r²SCAN run on SrBi₆O₄(PO₄)₄ [P1̄] finished: electron–LO-phonon coupling constant α_e = 5.64, mean longitudinal optical phonon energy = 47 meV
r²SCAN run on DyAgPb(101̄0) slab [P6₃mc], outermost layer half a plane of Dy, subsurface AgPb finished: direction-averaged surface stress (tensile positive) = -0.6 N/m
r²SCAN run on ordered Hf₀.₅Ti₀.₅PdSn [Pm] finished: tin 5s occupation number per atom = 1.4, centre of gravity of the occupied Sn 5s states with respect to the top of the valence band = -7.68 eV, tin 5p occupation number per atom = 3.1, centre of gravity of the occupied Sn 5p states with respect to the top of the valence band = -2.62 eV
GGA-PBEsol run on UFeGa₅ [P4/mmm] finished: calculated density = 9.155 g/cm^3, average nearest-neighbor distance = 2.587 Å, unit-cell parameter a = 4.200 Å, length of lattice vector c = 6.607 Å, mean Fe-site bond distance (CN = 8) = 2.451 Å [expt.: a = 4.261, c = 6.734 Å (HoGa5Co type)]
r²SCAN run on LuAu₂O₄ [I4₁/a] finished: enthalpy of formation = -1.46 eV atom⁻¹
r2SCAN+U run on WP2O7 [Pa-3] finished: energy above the ground-state hull = 38 meV/atom, calculated density = 4.17 g/cm^3
PET-MAD-S 1.6+D3(BJ) (machine-learned potential) run on BiPTe₂S [P2/m] finished: lowest zone-center optical phonon frequency (negative if imaginary) = -87.82 cm-1
r2SCAN+rVV10 run on K3Y3NpSe8 [R-3m] finished: valence-band separation E_v1 − E_v2 within the VBM spin channel = 0.02 eV
r²SCAN run on Ni₃Pd₇(010) slab [C2/m], outermost layer Ni₃Pd₇, subsurface Ni₃Pd₇ finished: direction-averaged surface stress (tensile positive) = 2.5 N/m
r²SCAN run on MoPd14Cu [P4/mmm] finished: unscreened free-electron (Drude) plasma energy = 3.61 eV, minimum unscreened ħω_p over polarizations = 2.92 eV, lowest bulk plasmon energy = 8.08 eV, LSPR quality factor −ε′/ε″ (λ = 633 nm) = 0.86, solar absorptance of an opaque sample = 26 %, daylight transmission at 10 nm thickness = 19 %
HSE run on YAgPuS₄ [Imma] finished: calculated min. direct gap = 1.57 eV
r²SCAN run on SrMgZnGa2 [I-4m2], +1.5% biaxial strain in the (110) plane finished: unit-cell parameter a = 4.413 Å, length of lattice vector c = 11.48 Å, calculated density = 4.706 g/cm^3, average nearest-neighbor distance = 2.782 Å, distance from magnesium to the closest atom in its first coordination shell = 2.718 Å, longest center-to-vertex distance in the Mg coordination polyhedron = 2.718 Å
r²SCAN run on Y₂IrGa [P2₁/m] finished: Y 4d projected DOS at the Fermi level (states/eV per Y atom) = 0.78, Ir 5d projected DOS at the Fermi level (states/eV per Ir atom) = 0.42, Ga 4s projected DOS at the Fermi level (states/eV per Ga atom) = 0.053, Ga 4p projected DOS at the Fermi level (states/eV per Ga atom) = 0.92
r²SCAN run on 3C-SiC [F-43m], O on C's site next to P on Si's site finished: (3+/2+) triple donor level above the valence band = -0.05 eV, (2+/1+) double donor level above the valence band = 0.70 eV
r²SCAN run on ScRu₂RhC [P4/mmm] finished: B_0 = 248 GPa
r²SCAN run on Pb₂Ge(SeO₃)₄ [P2₁/c] finished: calculated min. direct gap = 4.03 eV, calculated band gap including spin-orbit coupling = 3.60 eV [expt.: Pb2Ge(SeO3)4 (monoclinic): band gap 4.1 eV]
PBE+D3 run on zircon-type TbPO₄ finished: isotropic modulus of rigidity = 60.7 GPa, E_iso = 160 GPa, Poisson's ratio of a randomly oriented polycrystal = 0.317, C11 = 273 GPa, C12 = 28.6 GPa, C13 = 96.4 GPa
r²SCAN run on EuPt₂H₆ [P4/mmm] finished: λ_dip (reflectance) = 390 nm, dip reflectance = 21 %
HSE06 with spin–orbit coupling run on RbYTe₂ [P6₃/mmc], electrons as charge carriers finished: thermoelectric power at 600 K and a carrier density of 1e+18 cm⁻³ = -618 μV K⁻¹, thermoelectric power at 600 K and a carrier density of 1e+19 cm⁻³ = -420 μV K⁻¹, thermoelectric power at 600 K and a carrier density of 1e+20 cm⁻³ = -228 μV K⁻¹, thermoelectric power at 600 K and a carrier density of 1e+21 cm⁻³ = -83 μV K⁻¹
r²SCAN run on Ca2Nb2O7 [C2/m] finished: V/N = 16.0 A^3/atom [expt.: Ca2Nb2O7 (Pna21): volume 12.72 Å³/atom (diffraction)]
r2SCAN with spin–orbit coupling run on K₂LiAlH₆ [R3̄m], positive charge carriers (holes) finished: thermoelectric power at 900 K and a carrier density of 1e+18 cm⁻³ = 722 μV K⁻¹, thermoelectric power at 900 K and a carrier density of 1e+19 cm⁻³ = 524 μV K⁻¹, thermoelectric power at 900 K and a carrier density of 1e+20 cm⁻³ = 328 μV K⁻¹, thermoelectric power at 900 K and a carrier density of 1e+21 cm⁻³ = 144 μV K⁻¹
r2SCAN and r2SCAN+rVV10 run on Ag2GaAlSe4 [I-4] finished: maximum polar LO phonon wavenumber = 373 cm-1
GGA-PBEsol run on ordered Cs₁.₅Rb₀.₅AuP [Pm] (remark: doubtful) finished: orientationally averaged electronic relative permittivity ε_r,∞ = 7.378, zero-frequency electronic refractive index (directional average) = 2.716
r2SCAN with spin–orbit coupling run on juangodoyite Na₂Cu(CO₃)₂ finished: orbital moment μ_L of Cu for b-axis magnetisation = 0.024 μB, orbital moment of Cu with magnetisation in the [0.54 0 1] direction = 0.025 μB
HSE run on SrCuAs [P6₃/mmc], v_Sr center finished: (0/1-) acceptor level above the valence band = 0.00 eV, (0/1-) acceptor level below the conduction band = 0.54 eV, (1-/2-) double acceptor level above the valence band = 0.04 eV, (1-/2-) double acceptor level below the conduction band = 0.50 eV
r²SCAN run on Ta₄Nb₂Ge₃C₃ [C2/c] finished: electric field gradient (EFG) V_zz at niobium nuclei = -0.75 ×10²¹ V/m², electric field gradient asymmetry η at the niobium nucleus = 0.39, size of the Nb NMR quadrupolar coupling C_Q = 5.83 MHz, position of the highest-frequency peak in the niobium NQR spectrum = 0.960 MHz
r²SCAN run on Ba₂Ga₃Al₄Si [P4̄m2] finished: L* value = 82, CIELAB a* (+ red, − green) = -1, colour coordinate b* = -2, CIELAB chroma C* = 2
r2SCAN with HSE06 band edges run on KNa2YSi6O15 [Imma], Al on Si's site, site 16j at 0.17 0.15 0.47 finished: (0/1-) acceptor level above the valence band = 1.55 eV, (0/1-) acceptor level below the conduction band = 5.16 eV
r²SCAN run on ordered CaMg₁.₅Cd₀.₅ [P6₃/mmc] finished: Ca 3d projected DOS at the Fermi level (states/eV per Ca atom) = 0.63, Cd 4d projected DOS at the Fermi level (states/eV per Cd atom) = 0.005
r²SCAN run on CuMnNp₂O₈ [Cmmm] finished: magnetic moment = 0.50 μB/atom
r²SCAN run on Al2GeO4 [Ama2] (remark: signs depend on the cell's orientation) finished: purely electronic Pockels coefficient r13 = 0.24 pm/V, purely electronic Pockels coefficient r51 = 0.23 pm/V, purely electronic Pockels coefficient r23 = 0.24 pm/V, purely electronic Pockels coefficient r33 = 0.94 pm/V, purely electronic Pockels coefficient r42 = 0.21 pm/V
r2SCAN+U+rVV10 run on α-CoV₂O₆ [C2/m] finished: maximum local moment m_max = 2.56 μB, volume magnetization μ_0M = 0.00 T, energy gain of the FM state over the most stable alternative spin configuration = -1 meV per magnetic atom [expt.: ordered moment 4.77 μB (for Co, including a large orbital part, at 4 K, by neutron diffraction, on a powder), saturation moment per atom 0.5 μB (powder, in a saturating field, 2 K, SQUID-VSM)]